DFT results

Within DFT-r2SCAN, RhPd₃Si₂ (space group Pmc2₁, no. 26) is found to have a compression modulus of 194 GPa.
Within DFT-r2SCAN, Sc₄AlSnN₂ (space group P-6m2, no. 187) is found to have a compression modulus of 115 GPa.
CuNi₅Ag₆Al₄ (space group Fmm2, no. 42) was studied in MACE-MPA-0 (machine-learned potential), where its compression modulus equals 120 GPa.
Zr₄Mo (space group P-1, no. 2) was studied in DFT-r2SCAN, where its compression modulus equals 106 GPa.
V₃Mn (space group P4/mmm, no. 123) was studied in DFT-PBEsol, where its compression modulus equals 228 GPa.
Y2Cr2O7 (space group I41/a) was studied in r2SCAN+U, where its compression modulus equals 209 GPa.
CoSbSe₃ (space group Pnma, no. 62) was studied in r2SCAN+rVV10, where its compression modulus equals 50 GPa.
Within DFT-r2SCAN, LiLuMg₂Cd₄Te₈ (space group P3m1, no. 156) is found to have a compression modulus of 36 GPa.
Within r2SCAN+rVV10, BaCdS₂ (space group Pnma, no. 62) is found to have a compression modulus of 47 GPa.
Within DFT-r2SCAN, MgAgAu₆ (space group P-6m2, no. 187) is found to have a compression modulus of 132 GPa.
Within PET-MAD-S 1.6 (machine-learned potential), CaAuAs (space group P6₃mc, no. 186) (remark: doubtful) is found to have a compression modulus of 62 GPa.
Mg₂AgGa (space group P4/mmm, no. 123) was studied in DFT-r2SCAN, where its compression modulus equals 62 GPa.
Within DFT-r2SCAN, La₄IrO₇ (space group C2/m, no. 12) is found to have a compression modulus of 126 GPa.
LaRu₂P₂ (space group I4/mmm, no. 139) was studied in DFT-r2SCAN, where its compression modulus equals 126 GPa. In experiments on LaRu2P2 (I4/mmm), the bulk modulus is 105 GPa (ThCr2Si2-type tetragonal (uncollapsed), single crystal, high-pressure single-crystal x-ray diffraction).
Within DFT-r2SCAN, WFe₄B₂P (space group I4/mcm, no. 140) is found to have a compression modulus of 207 GPa.
Ga₄B₃Sb₇ (space group R3, no. 146) was studied in MACE-MPA-0 (machine-learned potential), where its compression modulus equals 63 GPa.